| formula | space group | system | functional | result | measured |
|---|---|---|---|---|---|
| niobium subcarbide (Nb2C) | Pbcn, no. 60 | (010) facet, outermost layer Nb2C, subsurface Nb2C | r²SCAN | tensile surface stress averaged over directions 1.8 N/m | - |
| ordered In0.6Al0.4P0.6Sb0.4 | Imm2, no. 44 | uniaxially strained by +0.5% along [100] | GGA-PBEsol | hole mass (harmonic mean over directions) 0.137 m_e; energy relative to the unstrained cell 0.169 meV/atom; uniaxial stress, positive in tension 0.412 GPa | - |
| Rb2CmTe3O12 | C2/m, no. 12 | - | r²SCAN | sizes of spin moments (with spin-orbit coupling, Cm) 5.36 μB | - |
| I4/mmm Ba2PbO4(110) on F-43m CdTe(110) | - | - | r²SCAN+rVV10 | work of separation 0.59 J/m²; shortest distance across 2.19 Å; interface dipole -0.67 eV | - |
| ZrNi5Al4 | P4/mmm | (110) surface, 6.1 Å film | HSE | work function 4.42 eV | - |
| CaTe2O5 | P21/c | - | r²SCAN+D4 | volume 16.7 Å³ per atom | volume 16.87 Å³/atom (293 K, diffraction) |
| Rb2Sb4Zn5 | Cmcm, no. 63 | 121Sb Mössbauer spectroscopy | r²SCAN+rVV10 | mean isomer shift against InSb 0.88 mm/s | - |
| scheelite yttrium lithium fluoride | - | - | r²SCAN+D4 | energy of formation -4.08 eV per atom | - |